Li6AlCrO4F4 (space group R3m) was studied in r²SCAN+U, where its theoretical smallest valence-to-conduction band separation at the same k-point equals 3.34 eV. Within hybrid DFT (HSE06), 3C-CSi (-1% uniaxial strain parallel to [001]) is found to have a theoretical Eg of 2.18 eV. Experiment gives unstrained CSi (3C, F-43m) a band gap of 2.36 eV (298 K). ZrIn (space group R-3m) (no spin) was studied in DFT (r2SCAN), where its formation enthalpy equals -0.34 eV atom⁻¹. Within DFT-PBEsol, Ba4O10PtTi2 (space group Cmce, orthorhombic) (+3% uniaxial strain parallel to [010]) (remark: doubtful) is found to have a directionally averaged hole effective mass (harmonic mean) of 2.752 m_0 and an E(ε) − E(0) of 4.484 meV per atom. Within PBE+D3(BJ), a sheet of MnBi2Se2Te2 (space group R-3m) (2 layers) is found to have a cleavage energy Ecl of 0.43 J m-2. Within DFT (r2SCAN), Mo2Ti (space group P-3m1, trigonal) is found to have a formation enthalpy of -0.12 eV atom⁻¹. Within r²SCAN+U, Fe3O8P2 (space group Pbca, orthorhombic) is found to have a maximum local magnetic moment of 3.48 μB, a μ_0M_s of 0.00 T and an energetic preference for ferromagnetism over the lowest-lying alternative ordering of -4 meV per magnetic atom. HLiO4S (space group P1, triclinic) was studied in G0W0 with the Bethe-Salpeter equation (from r²SCAN) (remark: estimated for the indirect exciton, with the direct one at 8.33 eV), where its theoretical optical bandgap at the G0W0/BSE level equals 8.18 eV. Within DFT (r2SCAN), CuMg2Ni3O6 (space group Cm, monoclinic) is found to have a crystal density of 5.81 g/cm³, an energy above the convex hull of competing phases of 44 meV per atom, a cohesive energy (E_coh) of 4.86 eV atom⁻¹ and a density of states at the Fermi level of 0.20 per eV per atom. As4BaNi2 (space group I4/mmm, tetragonal) was studied in DFT (r2SCAN), where its formation enthalpy equals -0.54 eV atom⁻¹. Within DFT (r2SCAN), KSbZn (space group P63/mmc, hexagonal) is found to have a theoretical smallest valence-to-conduction band separation at the same k-point of 1.02 eV. Within HSE03, rock-salt SeZn is found to have a theoretical Eg of 0.00 eV. Experiment gives SeZn (cubic, F-43m) a band gap of 2.67 eV (300 K). Within hybrid DFT (HSE06), BP (space group P63/mmc, hexagonal) is found to have a theoretical Eg of 0.36 eV. Experimentally, BP (F-43m) has a band gap of 2.0 eV (300 K). Within hybrid DFT (HSE06), FeH5K2 (space group C2/m, monoclinic) is found to have a theoretical Eg of 2.87 eV. ClIOTa (space group C2/m, monoclinic) was studied in r²SCAN+rVV10, where its net spin moment equals 0.00 μB per atom. Within r²SCAN+rVV10, Mn4Se3S (space group Pm-3m) is found to have a crystal density of 5.33 g/cm³, an energy above the convex hull of competing phases of 40 meV per atom and a cohesive energy (E_coh) of 4.06 eV atom⁻¹. AgBiCs2I6 (space group P-3m1, trigonal) (gap: HSE06) was studied in the Bethe-Salpeter equation (on r²SCAN's bands), where its lowest singlet exciton binding energy from the Bethe–Salpeter equation equals 0.329 eV, its splitting between the lowest singlet and the lowest bright exciton equals 0.000 meV, its total oscillator strength f_tot of the first bright exciton equals 0.54 per nm³, its first bright exciton's oscillator strength in its most strongly absorbed polarisation equals 0.8 per nm³ and its ΔEST equals 84.9 meV. Within DFT-PBEsol, A15 Nb3Sb is found to have an incompressibility of 189 GPa. SrSeO3 (space group P21/c) was studied in DFT-PBE, where its energy above the convex hull of competing phases equals -104 meV per atom. Within DD-r²SCANH with spin-orbit coupling, N8Si6Sr (space group Imm2, orthorhombic) is found to have a theoretical Eg of 5.38 eV. When it is measured, the band gap is 3.6 eV (powder, diffuse reflectance edge). Within DFT (r2SCAN), Ni2Y (space group Fd-3m, cubic) is found to have an atomic volume of 15.1 Å3/atom. As measured, it has a volume of 15.04 Å³/atom (diffraction). Within GW (G0W0@PBEsol), ε-FeSi (space group P213) (+1.6% biaxial strain in the (001) plane) is found to have a theoretical Eg^dir of 0.211 eV. In the lab, unstrained FeSi (cubic FeSi (B20), P213) shows a smallest direct gap of 0.07 eV (single crystal, 7 K, spectroscopic ellipsometry). Within GW (G0W0@PBE), B3 BeS (uniaxial ε_[111] = +3%, ε⊥ = 0) is found to have a theoretical Eg of 4.39 eV. When unstrained BeS (F-43m) is measured, the band gap is 5.5 eV. L10 PtZn was studied in DFT-PBEsol, where its bulk resistivity at room temperature equals 3.1 μΩ·cm. Within PET-OMAD-S (machine-learned potential), ScSe2Tl (space group I4/mcm, tetragonal) is found to have a frequency of the lowest Γ-point optical mode (negative values denote imaginary frequencies) of 14.14 cm^-1. Within DFT-PBEsol, RhF3 (space group R-3c) (temperature: 300) is found to have a largest eigenvalue of the κl tensor at 300 K (Peierls–Boltzmann equation, DFT-PBEsol) of 33.73 W m⁻¹ K⁻¹, a smallest eigenvalue of the κ_lat tensor at T = 300 K (PBEsol) of 20.57 W m⁻¹ K⁻¹, a lattice thermal conductivity anisotropy ratio (max/min) at 300 K in PBEsol of 1.6, an average lattice thermal conductivity of the isotopically pure crystal at 300 K (BTE, PBEsol) of 24.96 W m⁻¹ K⁻¹, a mean relative phonon linewidth at 300 K (BTE, PBEsol) of 2.0 % and a Λ50 (PBEsol phonon BTE, 300 K) of 65.7 nm. Within DFT-PBEsol, Ti2CGa MAX phase (space group P63/mmc) is found to have a DOS within ~0.2 eV of EF of 0.332 states/eV per atom. Cu3Au-type Cu3Pt (+1.2% uniaxial strain parallel to [001]) was studied in DFT-PBEsol, where its crystal density equals 12.95 g/cm³, its mean NN distance equals 2.581 Å, its shortest Pt–X distance (X in the first shell) equals 2.581 Å, its d_max from Pt to its first coordination shell equals 2.603 Å and its mean ε_trans equals -0.487 %. SeY (space group Fm-3m, cubic) (cell parameters taken from YS) was studied in DFT-PBEsol (remark: without LO-TO splitting), where its highest phonon wavenumber at q = 0 (without LO–TO splitting) equals 266 cm^-1. Within r²SCAN+U, Na5Cr(PO4)2F2 (space group P-3) (remark: the magnetic order is undecided) is found to have a net spin moment of 0.17 μB per atom. Within DFT-PBEsol, Br substituting for Se (site 1 of 3) in CdZn5Se3Te3 (space group P3m1) (1 in 9) is found to have a lattice parameter along the a axis of 4.217 Å, a c lattice constant of 20.70 Å, a mean dopant–neighbour distance over the 4 closest atoms of 2.726 Å and a relative change in volume per atom of 2.092 %. Br2O3Si2 (space group P-4, tetragonal) was studied in DFT (r2SCAN), where its crystal density equals 2.17 g/cm³, its energy above the convex hull of competing phases equals 42 meV per atom and its cohesive energy (E_coh) equals 5.16 eV atom⁻¹.